First-principles data

SrVHO₂ (P4/mmm), transition: Néel
functional: r²SCAN linear response, mean field
molecular-field Néel point from a linear-response calculation: 725 K

sodium metaantimonate (R3̄c)
functional: r²SCAN
conduction-band density of states effective mass: 0.47 m_0
electron effective mass in the lightest direction: 0.38 m_0
largest principal value of the conduction-band effective mass tensor: 0.54 m_0
CB to CB+1 separation ΔE at the CBM k-point: 5.00 eV
valence-band DOS effective mass: 5.59 m_0
m_h* along the lightest direction: 1.71 m_0

Sn₂S₃Se (Cm), at a pressure of 1.5 GPa
functional: PBE+D3(BJ)
harmonic mean of the directional hole effective masses: 1.063 m_0

Y₂BiAs (R3̄m)
functional: r²SCAN+rVV10
atomic volume: 27.6 Å³ per atom

potassium tetrabromopalladate (P4/mmm), uniaxial ε_[001] = +3%, ε_⊥ = 0
functional: WC
electron band mass: 0.79 m_0

Aurivillius-phase SrBi2Ta2O9 (Cmc21)
functional: r²SCAN
separation ΔE between the top valence band and the next lower band at the hole band edge: 0.00 eV
closest approach in energy of the next band to the lowest conduction band in the vicinity of the CBM: 0.07 eV
minimum energy spacing between the highest and second-highest valence bands near the band edge: 0.00 eV
splitting between the spin-up and spin-down conduction band minima: 0.00 eV
splitting between the spin-up and spin-down valence band maxima: 0.00 eV

GaInN2 (R-3m)
functional: PBEsol
atomic volume: 10.9 Å³ per atom

δ′-NbN (P63/mmc), -1% biaxial strain in the (0001) plane
functional: PBEsol
lowest zone-center optical phonon frequency (negative if imaginary): 185.2 1/cm
ab-plane electron-phonon resistivity at 300 K: 15.78 uOhm cm
phonon-limited resistivity along the c axis at 300 K: 12.93 uOhm cm
λ: 0.177
mean free path of electrons at 300 K: 16.31 nm
observed: unstrained NbN (Fm-3m): electron–phonon coupling constant = 0.906 (by McMillan's formula); unstrained NbN (phase not stated): resistivity = 58 μΩ cm

zirconium (Fm3̄m)
functional: PW91
remark: doubtful: it includes the strain energy of another functional's geometry
energy with respect to the hexagonal close-packed structure: 38.23 meV/atom

Au₃In₂ (P3̄m1), -1.2% (0001) biaxial strain
functional: PET-MAD-S 1.6 (machine-learned potential)
atomic volume: 21.1 Å³ per atom

rubidium chloride (Pm3̄m), -1% (110) biaxial strain
functional: GLLB-SC
computed bandgap: 9.47 eV
observed: unstrained RbCl (Fm-3m): band gap = 8.3 eV

C15 YIr2 (Fd-3m)
functional: PBEsol
atomic volume: 17.5 Å³ per atom
observed: volume = 17.58 Å³/atom (diffraction)

rock-salt lithium iodide, (001) plane strained biaxially by +1.5%, remaining dimensions unchanged
functional: HSE06@PBE
computed lowest direct band-gap energy E_dir: 5.300 eV
observed: unstrained LiI (rock salt, Fm-3m): band gap = 6.1 eV (mostly low-temperature values)

Li₄VF₇ (F4̄3m)
functional: r²SCAN+U
enthalpy of formation: -3.17 eV atom⁻¹

AlSb (Cmcm), +3% uniaxial strain along [010], other dimensions held
functional: PBEsol
remark: doubtful
strain energy per atom: 4.095 meV/atom

wurtzite zinc(II) sulfide
functional: PBEsol
lowest zone-center optical phonon frequency (negative if imaginary): 68.74 1/cm
average lattice thermal conductivity at 300 K: 42.08 W/(m·K)
phonon thermal conductivity perpendicular to the c-axis at 300 K: 41.88 W/(m·K)
orientation-averaged phonon thermal conductivity at 300 K for isotopically pure material: 48.08 W/(m·K)
observed: ZnS (cubic, F-43m): thermal conductivity = 27 W/(m K) (single crystal, undoped); ZnS (wurtzite, P63mc): thermal conductivity = 27 W/(m K) (in the basal plane)

PdTeI (P42/mmc)
functional: rev-vdW-DF2
D_calc: 6.78 g/cm3
total DOS at the Fermi energy: 0.367 per eV per atom

LaBiAl₂O₆ (P4/nbm)
functional: r²SCAN
harmonic mean of the directional hole effective masses: 1.055 m_0
relative energy vs. I4̄2m ordering: 4.071 meV/atom

CaGeSiO5 (C2/c)
functional: HSE06
computed minimum vertical gap between the valence and conduction bands: 5.86 eV

Ba₃GeTeS₄ (R3m)
functional: r²SCAN
D_calc: 4.24 g/cm3
energy relative to competing phases: 90 meV/atom
cohesive energy: 4.38 eV atom⁻¹

Ni2Al2Si (P3m1)
functional: r²SCAN
atomic volume: 12.9 Å³ per atom

Mg₃SeO₆ (R3̄)
functional: HSE06
computed minimum vertical gap between the valence and conduction bands: 4.88 eV

KBi2O2Cl3 (Cmcm)
functional: r²SCAN, of the electrons alone, at long wavelengths
n: 2.036
birefringence Δn: 0.335

K₄Zn₃Ga₂Sb₃ (P6̄m2)
functional: PET-OMAD, quasi-harmonic to first order (on a structure that the potential relaxed and DFT didn't)
average linear thermal expansion coefficient at 300 K (machine-learning potential): 27.3 ×10⁻⁶ K⁻¹
average Grüneisen parameter at 300 K from a machine-learning potential: 1.36
linear thermal expansion coefficient along the a axis at 300 K from a machine-learning potential: 7.7 ×10⁻⁶ K⁻¹
linear thermal expansion coefficient along the b axis at 300 K from a machine-learned potential: 7.7 ×10⁻⁶ K⁻¹
thermal expansion coefficient along the c axis at 300 K from a machine-learned potential: 66.6 ×10⁻⁶ K⁻¹